DFT results

Calculations on foordite tin niobate with HSE yield a calculated minimum direct band gap of 2.63 eV.
With r²SCAN, we obtain for tetragonal Ir$_3$Ge in I4/mcm an E$_{form}$ of -0.10 eV/atom.
Calculations on trigonal AgScSe$_2$ in P-3m1 with DFT-LDA yield an average volume per atom of 20.0 Å³/atom.
Calculations on monoclinic Al$_2$Ag$_2$Se$_3$S in C2 with r²SCAN yield a B/G of 3.18, a longitudinal speed of sound of 4.15 km s⁻¹, a transverse sound velocity of 1.96 km s⁻¹, an average sound speed v$_{avg}$ of 2.20 km s⁻¹, a T$_D$ of 228 K and a minimum phonon thermal conductivity of 0.54 W/m-K.
Calculations on the Im-3m Mo (110)/Pnma MoO$_3$ (100) interface with r2SCAN+rVV10 yield a shortest nearest-neighbour distance across the interface of 1.96 Å and a potential step due to the interface dipole of -1.84 eV.
Calculations on the (001) surface of monoclinic niobium diantimonide (NbSb$_2$) in C2/m (terminated by Sb over Nb) with r²SCAN yield a Sb surface-atom displacement along the outward normal, referenced to the slab center of -0.37 Å.
With r²SCAN, we obtain for NbPd12Cu3 in P4/mmm a n(Nb 4d) per atom summed over filled states of 3.9, a mean energy of the filled niobium 4d states measured from the Fermi level of -3.36 eV, a n(Pd 4d) per atom summed over filled states of 9.3, a mean energy of the filled palladium 4d states measured from the Fermi level of -2.81 eV, a n(Cu 3d) per atom summed over filled states of 9.8 and a mean energy of the filled copper 3d states measured from the Fermi level of -2.00 eV.
With HSE, we obtain for Sr12Pb4Po3Te13 in R3m a calculated minimum direct band gap of 1.72 eV.
With r2SCAN+rVV10, we obtain for Fm-3m Pd(111) on Fm-3m BaSe(100) (remark: this method failed a lab check: work of separation) a work of separation W$_{sep}$ of 1.45 J m⁻².
Calculations on orthorhombic Zn$_4$SnSe$_5$ in Imm2 ((001) biaxial strain, ε = +0.5%) with r²SCAN yield a lowest zone-centre optic mode frequency (negative when imaginary) of 24.23 1/cm, an average electronic part of the relative permittivity of 7.407 and a n$_∞$ (orientational average) of 2.722.
Calculations on CrB-type NbB in Cmcm with MS2 yield an a of 3.301 Å, a lattice constant b of 8.708 Å and a c-axis lattice parameter of 3.150 Å. Experiment gives it a = 3.296, b = 8.722, c = 3.165 Å (polycrystal, 295 K, powder X-ray diffraction, on the paper's own axes).
Calculations on amorphous Ge$_{50}$Te$_{39}$Si$_{11}$ with r2SCAN+rVV10 (remark: a learned potential made the glass; this method failed its lab check; its conductivities tend to be low) yield a 600 K thermal conductivity by the Allen-Feldman (AF) method of 0.179 W/m-K.
With GGA-PBEsol, we obtain for orthorhombic BiNa$_2$Cs in Pmmn (-1% [010] uniaxial strain) an average DOS within approximately ±0.2 eV of the Fermi level of 0.144 states/eV per atom, a strain energy E$_s$ of 0.096 meV atom⁻¹ and a uniaxial normal stress (compression negative) of -0.076 GPa.
Calculations on orthorhombic MoW$_2$TaN$_4$ in Amm2 with GGA-PBEsol yield a ρ(300 K) of 39.4 uOhm cm.
Calculations on hexagonal Rh$_2$Mg$_3$Sc$_3$ (11-20) in P-62m (terminated by Mg over 2 Sc and, on the other side, terminated by 2 Mg over 2 Rh) with r²SCAN yield an average surface energy of 1.26 J m⁻² and a mean tensile surface stress averaged over in-plane directions of 0.6 N/m.
With r²SCAN, we obtain for monoclinic Zr$_4$PSe$_5$ in C2/m an a of 16.56 Å, a lattice constant b of 3.761 Å, a c-axis lattice parameter of 7.629 Å, a density of 5.656 g/cc, a mean nearest-neighbor separation of 2.649 Å and a conventional unit cell angle β of 102.3 deg.
Calculations on holes in orthorhombic In$_2$La$_2$BaS$_7$ in Pbam with r2SCAN+SOC yield a peak τ-scaled power factor σS²/τ at 300 K of 13 ×10¹⁰ W/(m K² s).
Calculations on trigonal Sn$_2$Ti$_3$ScN$_2$ in P3m1 with r²SCAN yield an ω$_p$ of 4.20 eV, a square root of the mean-square Fermi velocity of 4.28 ×10⁵ m/s, a ρ$_{0λ}$ product of 13.3 ×10⁻¹⁶ Ω m², a lowest free-carrier plasma energy of 1.93 eV, an ω$_p$,max of 4.96 eV and a best-axis ρλ of 9.60 ×10⁻¹⁶ Ω m².
Calculations on a P-for-O substitution (P$_{\mathrm{O}}$) (next to 5 Hf and 1 Zr) in triclinic ZrHf$_3$O in P1 (substituted fraction x = 1/6) with GGA-PBEsol yield an average DOS within approximately ±0.4 eV of the Fermi level of 0.692 states/eV per atom.
Calculations on monoclinic Ga$_2$PtPd in P2$_1$ with r²SCAN yield a modulus of rigidity of 62.3 GPa, an E of 166 GPa, a Poisson's ratio σ of 0.33, a density of 12.4 g/cc, a bulk modulus of elasticity of 167 GPa and an elastic anisotropy index Aᵁ of 0.01.
With DD-RSH-CAM, we obtain for a B-for-Zr substitution (B$_{\mathrm{Zr}}$) in monoclinic zirconia a free-to-bound emission linewidth at 300 K (electron capture in charge state 0) of 0.80 eV.
With r2SCAN+rVV10, we obtain for trigonal CdKAsBr$_6$ in P312 a n(As 4p) per atom summed over filled states of 2.4, a n(Br 4p) per atom summed over filled states of 5.5 and a Br 4p-band center vs. VBM (occupied states) of -1.50 eV.
With HSE, we obtain for orthorhombic AlGd$_3$O$_6$ in Cmc2$_1$ a calculated minimum direct band gap of 5.99 eV and a calculated band-gap energy (incl. SOC) of 5.78 eV.
With r²SCAN, we obtain for tetragonal InMgSc$_6$ in P4/mmm an energy width ΔE of the hyperbolic window of 0.00 eV and an average interband ε₂ between 800 and 2500 nm of 37.